Formula  Symmetry  Case  experimental value  Theory  Remark  Result
TiNiRu5  P4/mmm  -  -  GGA-PBEsol  -  electronic DOS in a window of about ±0.2 eV centered on the Fermi energy 1.263 states/eV per atom; Voigt–Reuss–Hill shear modulus 63.24 GPa; Hill Young's modulus E_H 174.9 GPa; c11 315.2 GPa; c12 254.2 GPa; c13 217.3 GPa
YSc2N  R-3m  -  -  r2SCAN meta-GGA  -  enthalpy of formation -0.97 eV/atom
triclinic BaV3(BO3)4  P1, #1  -  -  r2SCAN+U  -  modulus of rigidity 64.1 GPa; Young's modulus E 169 GPa; Poisson ratio 0.32; theoretical density 4.16 g/cm3; bulk modulus 142 GPa; universal anisotropic index 1.3
Mg3HgSe2Te2  P3m1  on the lattice of Cd3HgSe2Te2  -  HSE06 hybrid DFT  -  computed minimum direct band gap 1.281 eV
orthorhombic Hf3Zr2TiSn2  Fmmm, #69  -  -  HSE06 hybrid DFT  -  computed VBM–CBM gap 0.00 eV
Bi2Sn2O7  Cc  (11-1) surface  -  r2SCAN meta-GGA  may be polar  γ_surf 1.18 J/m2
monoclinic Ca2Pd2Sb  C2/c, #15  -  -  r2SCAN meta-GGA  -  Ca 3d projected DOS at the Fermi level (states/eV per Ca atom) 0.25; Pd 4d projected DOS at the Fermi level (states/eV per Pd atom) 0.21; Sb 5s projected DOS at the Fermi level (states/eV per Sb atom) 0.022; Sb 5p projected DOS at the Fermi level (states/eV per Sb atom) 0.52
monoclinic CaZn(SO4)2  C2/m, #12  hole-type charge carriers  -  r2SCAN + spin-orbit coupling  -  S (300 K, doping 1e+18 cm⁻³) 653 μV/K; S (300 K, doping 1e+19 cm⁻³) 455 μV/K; S (300 K, doping 1e+20 cm⁻³) 263 μV/K; S (300 K, doping 1e+21 cm⁻³) 119 μV/K
tetragonal La2Pd2PBiO2  P4mm, #99  -  -  SevenNet-0 (machine-learned potential)  doubtful: it relaxed to a cell whose proportions differ from the given one's by over 8%  c44 16.25 GPa; Poisson's ratio ν_H in the Hill approximation 0.330; speed of sound (longitudinal, polycrystalline) 3.366 km s⁻¹; polycrystalline transverse sound velocity 1.694 km s⁻¹; elastic Debye temperature θ_D 205.6 K
monoclinic WMoO6  P2_1/c, #14  -  -  r2SCAN meta-GGA  -  volume per atom 12.9 Å³ per atom
monoclinic AuCoS2  P2/c, #13  Pb substituting for Au (Pb(Au)), 1 in 8  -  r2SCAN meta-GGA  -  unit-cell edge length a 6.900 Å; unit-cell parameter b 3.374 Å; unit-cell parameter c 5.885 Å; ⟨d_NN⟩ (dopant site, 2-fold coordination) 2.713 Å; atomic volume change ΔΩ/Ω_0 2.005 %
trigonal Cd3ZnS3Te  P3m1, #156  +3% biaxial strain in the (0001) plane  -  GGA-PBEsol  -  computed VBM–CBM gap 0.00 eV
monoclinic Ta2O5 (tantalum pentoxide)  C2/m, #12  +2.4% uniaxial strain along [001], other dimensions held  -  GGA-PBEsol  -  hole eff. mass (directional harmonic avg.) 1.271 mₑ; ΔE vs. the undeformed cell 0.702 meV/atom; uniaxial tensile stress (negative in compression) 0.834 GPa
orthorhombic Sm3RuO7  Amm2, #38  -  -  r2SCAN meta-GGA  -  second-order elastic constant C11 276 GPa; second-order elastic constant C12 130 GPa; second-order elastic constant C13 69.4 GPa; second-order elastic constant C22 292 GPa; second-order elastic constant C23 104 GPa; second-order elastic constant C33 119 GPa
C15 ZrMo2  Fd-3m, #227  -  a = 7.58 Å  GGA-PBE  -  unit-cell edge length a 7.609 Å
rhombohedral RbMgZnBO3Br2  R3, #146  -  -  LDA+U  -  computed VBM–CBM gap 4.16 eV
tetragonal SrCaCuO2Br2  I4mm, #107  -  -  r2SCAN+rVV10  -  density of states effective mass for electrons 2.4 mₑ; effective density of states in the conduction band at room temperature 9.5e+19 cm^-3; CB1–CB2 separation within the CBM spin channel 3.48 eV; effective mass of a hole (m*_h) 0.59 mₑ; hole density-of-states effective mass 2.4 mₑ; effective valence band density of states (300 K) 9.1e+19 cm^-3
orthorhombic Fe3CoNi2  Cmmm, #65  -  -  r2SCAN meta-GGA  -  magnetic moment 2.01 μB per atom
hexagonal NbNi7  P-6m2, #187  -  -  SevenNet-l3i5 (machine-learned potential)  -  enthalpy of formation -0.15 eV/atom
rhombohedral TmAgTe2  R-3m, #166  -  -  HSEsol  -  magnetic moment 0.40 μB per atom
monoclinic Sc3Ru2Si4  C2/m, #12  -  -  r2SCAN meta-GGA  -  unscreened intraband plasma energy 2.93 eV; smallest principal Drude plasma energy ħω_p 2.13 eV; lowest plasmon energy 17.92 eV; solar absorptance of an opaque sample 48 %; light transmittance τ_v of a 10 nm layer 26 %; width of the hyperbolic region 0.00 eV
monoclinic CoV2F9  C2, #5  -  -  r2SCAN+U  -  m(Co) 2.63 Bohr magnetons; m(V) 1.17 Bohr magnetons
monoclinic Rb2Er2ZrS6  C2/m, #12  -  -  r2SCAN+rVV10  4f levels left out  energy above the convex hull 0.0 meV/atom; theoretical density 4.33 g/cm3
rhombohedral K4NaCl5  R-3m, #166  -  -  r2SCAN+rVV10  -  energy spacing of the two uppermost valence bands 0.02 eV